PBEsol gives alpha-Sn [Fd-3m] (at 2 GPa) a DOS within ~0.2 eV of EF of 0.051 states/eV per atom.
PBE gives a sheet of MnPtSeS3 a formation energy from the elements of -0.42 eV/atom.
r²SCAN+rVV10 gives YAgTe2 [R-3m] a density ρ of 6.50 g cm⁻³, a decomposition energy ΔEd (compound minus competing phases) of 61 meV/atom and a cohesive energy of 4.14 eV/atom. In the lab, YAgTe2 (trigonal, CuScS2 type, P3m1) shows a density of 6.6 g/cm³ (X-ray).
phonons alone in r²SCAN, at 300 K gives CsCl-type LuHg an electron MFP at 300 K from r²SCAN of 6.4 nm.
PBEsol+DMFT at 600 K with U = 7.3 eV predicts that orthorhombic VOCl2 [#44] (u: 7.3, double counting: following, kelvin: 600) has a smaller of the magnetic-ion shares of the valence and conduction band edge states in DMFT, taken as 0 when no gap exists or a wide band sets it of 79 %.
HSE06 predicts that tetragonal AcPO4 [#88] has a computed direct band gap of 7.60 eV.
WC predicts that In2NAs [P-4m2] has a computed bandgap of 0.00 eV.
r²SCAN+rVV10 gives orthorhombic Pd2HgSb2 [#59] a net magnetization of 0.00 μB/atom.
HSE06 predicts that RuPo2 [P21/m] has a computed bandgap of 0.00 eV.
r²SCAN+rVV10 gives rhombohedral NaNbN2 [#166] a volume of 11.8 Å³ per atom.
r²SCAN gives orthorhombic TmAsS [#62] a density ρ of 7.67 g cm⁻³, a decomposition energy ΔEd (compound minus competing phases) of -33 meV/atom and a D(EF) of 0.01 per eV per atom.
r²SCAN gives monoclinic SnWO5 [#9] (at 4 GPa) a longest Sn–neighbour distance in the first coordination sphere of 2.215 Å and a change in cell volume of -3.185 %.
r²SCAN predicts that cubic Li2CaAg [#225] has a density ρ of 3.17 g cm⁻³, a cohesive energy of 2.08 eV/atom and a D(EF) of 0.59 per eV per atom.
RPBE predicts that a Ti atom occupying a Ga lattice site (Ti_Ga) (site 1 of 5) in trigonal Ga5AlAs6 [#156] (1 in 15) (remark: doubtful: it includes the strain energy of another functional's geometry) has an energy of substitution of 0.43 eV.
HSE06@PBE predicts that rhombohedral GaBP2 [#160] has a computed bandgap of 1.09 eV.
r²SCAN gives hexagonal YMgPt [#189] a density ρ of 8.04 g cm⁻³, a decomposition energy ΔEd (compound minus competing phases) of 7 meV/atom, a cohesive energy of 4.85 eV/atom and a D(EF) of 0.78 per eV per atom.
r²SCAN, of the electrons alone, at long wavelengths predicts that rhombohedral ScSn3F9 [#148] has a Δn of 0.054 and a real part of the refractive index of 1.719.
r²SCAN gives cubic ScNb7 [#229] a volume of 18.5 Å³ per atom.
r²SCAN predicts that hexagonal CsTaS3 [#194] has a net magnetization of 0.00 μB/atom.
r²SCAN+rVV10 predicts that α-TeO2 [P41212] has a volume of 14.6 Å³ per atom. In experiments on TeO2 (P41212), the volume is 14.70 Å³/atom (diffraction).
PBE predicts that trigonal ordered In0.5Ga0.5N [#156] has a lowest zone-center optical phonon frequency (negative if imaginary) of 105.5 cm^-1.
r²SCAN gives CsP5 [Imm2] a computed Kane energy at the minimum direct band gap of 0.01 eV.
r²SCAN+rVV10 predicts that tetragonal SrSiP2 [#122] has a modulus of elasticity in shear of 30.8 GPa and a modulus of elasticity of 79.4 GPa.
bond-order (force field) gives GaAs (at 8 GPa) a volume of 20.8 Å³ per atom. In experiments on GaAs (F-43m) at ambient pressure, the volume is 22.59 Å³/atom (diffraction).
r²SCAN+U gives FeSbO4 [I41md] a largest atomic magnetic moment of 4.00 μ_B, a μ_0M_s of 0.00 T and an energy of the lowest non-ferromagnetic order relative to the ferromagnetic state of -102.1 meV per magnetic atom.
PBE gives trigonal Nb4Ru2CN [#164] a volume of 13.9 Å³ per atom.
r²SCAN gives rhombohedral W3Ta2 [#166] a volume of 16.6 Å³ per atom.
r²SCAN+rVV10 gives hexagonal Ca2Si2I [#194] a volume of 25.0 Å³ per atom.
r²SCAN gives rhombohedral Ba2SrWO6 [#148] a density ρ of 6.73 g cm⁻³, a decomposition energy ΔEd (compound minus competing phases) of -39 meV/atom and a cohesive energy of 6.08 eV/atom.
r²SCAN+D3 gives hexagonal Ar3Hg [#194] a density ρ of 2.56 g cm⁻³.
r²SCAN gives orthorhombic Na2HgTl3Bi2 [#65] a net magnetization of 0.00 μB/atom.
r²SCAN, with faces that PET-OMat relaxed and DFT didn't predicts that rhombohedral CsGdO2 [#160] has an E_form (5 nm NP, MLFF-only slab relaxation) of -2.746 eV/atom.